Computed values

rock-salt tantalum monocarbide (Fm$\bar{3}$m), ε$_{biax}$ = +1% in the (001) plane, all other strains zero by PBEsol -> lowest optical phonon at the zone centre (negative if imaginary) 530.0 cm⁻¹, resistivity from phonons at 300 K (in the basal plane) 17.85 μΩ cm, resistivity from phonons at 300 K (along c) 15.47 μΩ cm, electron-phonon coupling constant λ 0.824, electrons' mean free path at 300 K 4.251 nm [experiment: unstrained TaC (Fm-3m): resistivity 25 μΩ cm (295 K, handbook value), electron–phonon coupling constant 0.62; unstrained TaC (NaCl type, Fm-3m): resistivity 30 μΩ cm]
Ge$_2$ZrTiO$_6$ (P4/mmm) by LDA -> lowest optical phonon at the zone centre (negative if imaginary) -271.2 cm⁻¹
AlSc$_2$YN$_4$ (Cmmm) by PBEsol -> lowest optical phonon at the zone centre (negative if imaginary) 125.6 cm⁻¹
Al$_5$VTaTi (P4/mmm) by PBEsol -> lowest optical phonon at the zone centre (negative if imaginary) 143.4 cm⁻¹
cubic lanthanum dihydride, +0.5% biaxial strain parallel to (001) by PBEsol -> lowest optical phonon at the zone centre (negative if imaginary) 832.9 cm⁻¹, resistivity from phonons at 300 K (in the basal plane) 16.61 μΩ cm, resistivity from phonons at 300 K (along c) 16.06 μΩ cm, electron-phonon coupling constant λ 0.197, electrons' mean free path at 300 K 10.47 nm [experiment: unstrained LaH2 (Fm-3m): resistivity 30 μΩ cm (295 K)]
BiCoTi (F$\bar{4}$3m) by PBEsol -> lowest optical phonon at the zone centre (negative if imaginary) 206.9 cm⁻¹, mean electronic relative permittivity 22.16, mean lattice thermal conductivity at 300 K 24.54 W/(m K), mean lattice thermal conductivity at 300 K with a single isotope of each element 25.09 W/(m K), long-wavelength refractive index (mean over directions) 4.708, birefringence (extraordinary less ordinary index) 0.000
Cu$_2$TaTi (P$\bar{6}$m2) by EAM (force field) -> lowest optical phonon at the zone centre (negative if imaginary) 55.94 cm⁻¹
WMoCSi (P3m1) by r2SCAN -> lowest optical phonon at the zone centre (negative if imaginary) 168.7 cm⁻¹, resistivity from phonons at 300 K (in the basal plane) 31.73 μΩ cm, resistivity from phonons at 300 K (along c) 14.95 μΩ cm, electron-phonon coupling constant λ 0.339, electrons' mean free path at 300 K 7.383 nm
ZrAlC$_2$ (R$\bar{3}$m) by r2SCAN -> lowest optical phonon at the zone centre (negative if imaginary) 181.4 cm⁻¹
WAgO$_3$ (Pm$\bar{3}$m) by optB86b-vdW -> lowest optical phonon at the zone centre (negative if imaginary) 84.43 cm⁻¹
Al$_5$RuTa$_2$ (P4/mmm) by PBEsol -> lowest optical phonon at the zone centre (negative if imaginary) 84.02 cm⁻¹
Al$_6$WMo (P4/mmm) by EAM (force field) (remark: doubtful: it relaxed to a cell whose proportions differ from the given one's by over 8%) -> lowest optical phonon at the zone centre (negative if imaginary) 74.07 cm⁻¹
NbKO$_2$ (P6$_3$/mmc) by PBEsol -> lowest optical phonon at the zone centre (negative if imaginary) 71.40 cm⁻¹, mean electronic relative permittivity 8.383, mean linear thermal expansion coefficient at 300 K 8.946 10⁻⁶/K, thermal expansion coefficient across the c axis at 300 K 7.038 10⁻⁶/K, thermal expansion coefficient along the c axis at 300 K 12.76 10⁻⁶/K, mean Grüneisen parameter at 300 K 1.550
SrZn2As2 (P-3m1) by PBEsol -> lowest optical phonon at the zone centre (negative if imaginary) 58.36 cm⁻¹, mean lattice thermal conductivity at 300 K 5.027 W/(m K), lattice thermal conductivity across the c axis at 300 K 6.010 W/(m K), lattice thermal conductivity along the c axis at 300 K 3.062 W/(m K), mean lattice thermal conductivity at 300 K with a single isotope of each element 5.070 W/(m K)
WTaGe$_4$ (P4/mmm) by MACE-MPA-0 (machine-learned potential) -> lowest optical phonon at the zone centre (negative if imaginary) 89.78 cm⁻¹
B2 cobalt aluminide (Pm$\bar{3}$m), +4.5% [111] uniaxial strain by PBE -> lowest optical phonon at the zone centre (negative if imaginary) 267.3 cm⁻¹